Computed values

At the HSE06+D3 level, (S6)(As4O6) in R-3m shows a theoretical band gap of 3.16 eV.

At the hybrid DFT (HSE06) level, Li2MnPuSe4 in P2/m shows a theoretical band gap of 0.22 eV.

As measured, CaRuO3 (Pnma) has a band gap of 0 eV (a metal, no gap). At the hybrid DFT (HSE06) level, CaRuO3 in R-3c shows a theoretical band gap of 0.00 eV.

According to hybrid DFT (HSE06), SrAgW2O8 in P-1 has a theoretical band gap of 1.64 eV.

According to rSCAN, IrC in P6_3/mmc (in the IrB lattice) has a theoretical band gap of 0.00 eV.

At the r2SCAN+SOC level, Rb2TeO3 in P321 ((0001) in-plane biaxial strain of +0.75%) shows a theoretical band gap of 3.88 eV.

At the r2SCAN+rVV10 level, Bi3PS2 in C2/c shows a theoretical band gap of 0.00 eV.

According to DFT (r2SCAN), CrZn5 in Cmmm has a theoretical band gap of 0.00 eV.

In the lab, Ni3TeO6 (R3) shows a band gap of 2.6 eV (single crystal, optical transmittance). At the HSE06, corrected for spin-orbit coupling level, Ni3TeO6 in R3 shows a theoretical band gap of 3.50 eV.

At the DFT (PBEsol) level, CoAlY in Pnma shows a theoretical band gap of 0.00 eV.

At the r2SCAN+U level, Na2LiCoF6 in I4/m shows a theoretical band gap of 3.67 eV.

At the DD-RSH-CAM level, AgAl3As2Te2 in P-4m2 ((100) in-plane biaxial strain of +1.6%, no out-of-plane cell relaxation) shows a theoretical band gap of 1.58 eV.

At the hybrid DFT (HSE06) level, Tl2MnSnSe4 in I-42m shows a theoretical band gap of 1.04 eV.

According to hybrid DFT (HSE06), C12H13ClN2O in Pmn2_1 has a theoretical band gap of 3.85 eV.

At the hybrid DFT (HSE06) level, MnNpO4(OH)2 in P-1 shows a theoretical band gap of 2.10 eV.

At the an optimally tuned hybrid with spin-orbit coupling level, CuZn2AlS4 in I-42m shows a theoretical band gap of 3.50 eV.

Experimentally, unstrained CdTe (zinc blende, F-43m) has a band gap of 1.47 eV (298 K). At the DFT (r2SCAN) level, cubic CdTe (uniaxial strain ε = +3% along [110]) shows a theoretical band gap of 1.06 eV.

At the DFT (r2SCAN) level, CaMg2As2 in P-3m1 shows a theoretical band gap of 1.67 eV.

When InTe (tetragonal TlSe-type, I4/mcm) is measured, the band gap is 0.4 eV (77 K, scanning tunnelling spectroscopy). At the HSE06+D3(BJ) level, InTe in C2/m shows a theoretical band gap of 0.93 eV.

According to DFT (r2SCAN), Pd2GaSb in P2_1/c has a theoretical band gap of 0.00 eV.

According to hybrid DFT (HSE06), C3H12GaP in P2_1/m has a theoretical band gap of 6.12 eV.

At the DFT (r2SCAN) level, Y3Ge3Si2 in P-62m shows a theoretical band gap of 0.00 eV.

According to DFT (PBEsol), Cs2SnSe3 in Cmcm has a theoretical band gap of 0.54 eV.

At the hybrid DFT (HSE06) level, BiVF6 in R-3 shows a theoretical band gap of 3.57 eV.

At the hybrid DFT (HSE06) level, K4Mg2SnGe in Amm2 shows a theoretical band gap of 0.32 eV.

At the DFT-LDA level, Rb3TeH in Pm-3m shows a theoretical band gap of 2.37 eV.

According to DFT (r2SCAN), La2CoAu in Amm2 has a theoretical band gap of 0.00 eV.

At the hybrid DFT (HSE06) level, Li3Ge3P7 in P2_1/m shows a theoretical band gap of 1.32 eV.

At the hybrid DFT (HSE06) level, Cs2Rb2RhO4 in C2/m shows a theoretical band gap of 2.45 eV.

At the hybrid DFT (HSE06) level, PtIn2Bi2Se2 in C2/m shows a theoretical band gap of 0.00 eV.

According to DD-RSH-CAM, C14H12N2O4 in P-1 ((001) in-plane biaxial strain of +1.6%, no out-of-plane cell relaxation) has a theoretical band gap of 5.86 eV.

According to hybrid DFT (HSE06), C19H14N2O3 in P-1 has a theoretical band gap of 3.71 eV.